Simulation summary

formula  space group  system  lab value  method  remark  result
B2Ga2P3Sb  R3m, No. 160  -  -  LDA  -  hole mass (harmonic mean over directions) 0.237 m_e
HfNa2O7Si2  P-1, No. 2  Hf on the Na site, lattice site 2i, frac. coords [0.26, 0.15, 0.51]  -  r2SCAN with HSE06 band edges  further charges may be stable  transition level above valence band (+3/+2) 4.25 eV; transition level below conduction band (+3/+2) 2.23 eV; transition level above valence band (+2/+1) 4.96 eV; transition level below conduction band (+2/+1) 1.51 eV; transition level above valence band (+1/0) 5.50 eV; transition level below conduction band (+1/0) 0.97 eV
MoNb2Ti3  P2_1/m, No. 11  -  -  r2SCAN  -  nearest neighbours (Nb–Mo) 2.66 Å; nearest neighbours (Ti–Mo) 2.68 Å; nearest neighbours (Ti–Nb) 2.77 Å; nearest neighbours (Nb–Nb) 2.79 Å
B6Fe2Gd5  R-3m, No. 166  (10-11) surface plane, Gd-terminated, with 2 B and Gd beneath  -  r2SCAN  -  work function 2.35 eV
Ba5Sr4  I4/mmm, No. 139  (101) surface plane, BaSr2-terminated, with Ba2Sr beneath  -  r2SCAN  -  work function 2.46 eV
O9Pb3Ti2Zr  Pmm2, No. 25  -  -  r2SCAN  -  largest Pockels coefficient 35.4 pm/V; largest n3r 491 pm/V; largest n3r over the permittivity along the field 7.82 pm/V
Pd3V2S8  P-3m1  -  -  r2SCAN+rVV10  -  rms displacement along one axis at 298 K (Pd) 0.124 Å; rms displacement along one axis at 298 K (V) 0.122 Å; rms displacement along one axis at 298 K (S) 0.137 Å
MoS2Se2W  P-6m2, No. 187  -  MoS2Se2W (alloy, P63/mmc): optical gap = 1.74 eV (nanostructure, UV-Vis absorbance)  r2SCAN+rVV10  -  calculated band gap 0.58 eV
Cl6Cs2LiSc  R-3m, No. 166  T = 300 K  -  r2SCAN+rVV10  -  median free path (heat carriers) 10 nm; median speed (heat carriers) 1.9 km/s; median lifetime (heat carriers) 5.5 ps
rock-salt SZn  -  (001) in-plane biaxial strain of -2.4%, no out-of-plane cell relaxation  unstrained SZn (cubic, F-43m): refractive index = 2.35 (at 633 nm, bulk, mean index)  r2SCAN  -  refractive index at 193 nm 1.889; extinction coefficient at 193 nm 2.646
Pd2PtTa  I4/mmm, No. 139  -  -  r2SCAN  metallic, and in good metals electrons carry most of the heat  bulk over shear modulus 2.53; longitudinal sound speed 4.87 km/s; transverse sound speed 2.48 km/s; mean sound speed 2.78 km/s; Debye temperature 333 K; minimum lattice thermal conductivity 0.89 W/(m K)
LaRhSi2  Cmcm, No. 63  -  -  r2SCAN  -  phonon-limited resistivity at 300 K 38.0 μΩ cm
CdSiTe3  P-31m  spin-orbit: if heavy  -  Eliashberg theory (on r2SCAN's linear response, with PBEsol's spin-orbit correction)  -  logarithmic mean energy of the phonons that couple in r2SCAN, with any correction for spin-orbit coupling 6.3 meV; London penetration depth without defects in r2SCAN, with any correction for spin-orbit coupling 121 nm; coherence length without defects in r2SCAN, with any correction for spin-orbit coupling 493 nm; product of λ and the phonons' mean square energy in r2SCAN, with any correction for spin-orbit coupling 101 meV²
C22H28Cl6O2Sn2  P-1, No. 2  -  -  r2SCAN+rVV10  -  electrons per atom (filled shells, C 2p) 2.9; band centre from the valence band top (filled shells, C 2p) -4.74 eV; electrons per atom (filled shells, O 2p) 4.4; band centre from the valence band top (filled shells, O 2p) -4.72 eV; electrons per atom (filled shells, Cl 3p) 5.4; band centre from the valence band top (filled shells, Cl 3p) -2.51 eV
InNOZn  Pmc2_1, No. 26  -  -  r2SCAN shifted to the HSE06 gap  -  calculated onset above band gap 0.02 eV; onset of direct absorption at 10 per μm 2.13 eV; direct absorption at 589 nm 9.8 per μm; efficiency of an ideal solar cell 0.5 μm thick by direct absorption 32.8 %
BBaLiO3  P2_1/c, No. 14  -  -  r2SCAN  -  energy above hull 0.0 meV/atom; cohesive energy 5.89 eV/atom; density 4.46 g/cm³
La2Pd9Ti  P4/mmm, No. 123  -  -  r2SCAN  -  volume 17.2 Å³ per atom
Ca2MgCr2O8·2H2O  P-1  -  -  r2SCAN+U  -  electrons per atom (filled shells, Cr 3d) 3.9; band centre from the valence band top (filled shells, Cr 3d) -4.87 eV; electrons per atom (filled shells, O 2p) 5.0; band centre from the valence band top (filled shells, O 2p) -4.20 eV; electrons per atom (filled shells, H 1s) 0.4; band centre from the valence band top (filled shells, H 1s) -8.95 eV
I4/mmm Bi2O2Se(103) on P-4m2 AlGaAs2(100) [zincblende (110)]  -  -  -  r2SCAN+rVV10  -  work of separation 1.22 J/m²; shortest distance across 1.73 Å; interface dipole -0.64 eV
FLuTe  Cmcm, No. 63  -  -  PET-MAD-S 1.6+D3(BJ) (machine-learned potential)  -  bulk modulus 58 GPa
Br6HoNa2Tl  R3, No. 146  -  -  r2SCAN+rVV10 shifted to the HSE06 gap  -  refractive index at 589 nm (across c) 1.91; refractive index at 589 nm (along c) 1.89
P-3m1 BaMg2As2(10-11) deposited on Pnma SnSe(100)  -  -  -  r2SCAN+rVV10  -  work of separation 0.57 J/m²; shortest distance across 2.70 Å; interface dipole -0.72 eV
AgCuSb  P4/nmm  Pb substituting for Sb, 1 in 8  -  mBEEF  -  density of states within about 0.4 eV of the Fermi level 0.309 states/eV per atom
Cd2SeTe  P-4m2, No. 115  -  -  HSE06+SOC  -  undoped Seebeck coefficient (600 K) -669 μV/K; undoped Seebeck coefficient (900 K) -443 μV/K